DD-r²SCANH gives Ta2O5 [C2/m] (+2.4% uniaxial strain along [100], other dimensions held) a theoretical smallest direct gap of 5.793 eV. In experiments on unstrained Ta2O5 (Amm2), the band gap is 4.0 eV (powder, diffuse reflectance). LDA predicts that SrCuSeF [P4/nmm] has a theoretical smallest direct gap of 1.201 eV. Experiment gives SrCuSeF (P4/nmm) a band gap of 2.8 eV (film, UV-vis-NIR optical transmission). N12 gives magnesium cerium palladium phosphide (MgCePd2P2) [P-3m1] (remark: doubtful: the gap is so narrow that the bands may be crossed or inverted) a theoretical smallest direct gap of 0.245 eV. DD-PBE0 predicts that copper gallium selenide (CuGaSe2) [P4_2/m] has a theoretical smallest direct gap of 3.607 eV. Experiment gives CuGaSe2 (chalcopyrite, I-42d) a band gap of 1.63 eV (298 K). DD-RSH-CAM predicts that C4H20B4Cl2N2O6 [P-1] (+1.6% uniaxial strain along [010]) has a theoretical smallest direct gap of 8.344 eV. r2SCAN predicts that GaPOS3 [P1] has a theoretical smallest direct gap of 3.467 eV. B3LYP predicts that NaTe [Pbam] has a theoretical smallest direct gap of 1.268 eV. HSEsol+SOC gives Ba2AuP [R-3m] a theoretical smallest direct gap of 1.101 eV and a hole mass (harmonic mean over directions) of 1.035 m_e. HSE06+D3(BJ) predicts that BiOI [C2/m] has a theoretical smallest direct gap of 2.032 eV. Experiment gives BiOI (P4/nmm) a smallest direct gap of 1.94 eV (298 K, optical absorption). SCAN0 gives Ba5Bi2OS [P4/mmm] a theoretical smallest direct gap of 1.794 eV. r2SCAN gives chalcostibite CuSbS2 [Pnma] (-1.5% uniaxial strain along [100]) a theoretical smallest direct gap of 0.983 eV. As measured, unstrained CuSbS2 (Pnma) has a smallest direct gap of 1.6 eV (300 K, optical absorption). HSE06 gives ordered Mg0.25Zn0.5Cd0.25S0.5Se0.5 [Pm] a theoretical smallest direct gap of 2.607 eV. mTASK gives CsSiS3 [P-1] (-0.75% uniaxial strain along [100]) a theoretical smallest direct gap of 3.967 eV. r²SCAN+D3(BJ) gives gallium nitride (GaN) [R3m] (on the lattice of AlN) a theoretical smallest direct gap of 2.891 eV. Experimentally, unstrained GaN (wurtzite, P63mc) has a band gap of 3.45 eV (298 K). rVV10 gives NaNCO [Cmcm] (on the lattice of AgNCO) a theoretical smallest direct gap of 4.637 eV. B3PW91 gives BaSrCa2O2Te2 [P3m1] (+3.6% biaxial strain in the (0001) plane, other dimensions held) a theoretical smallest direct gap of 3.265 eV.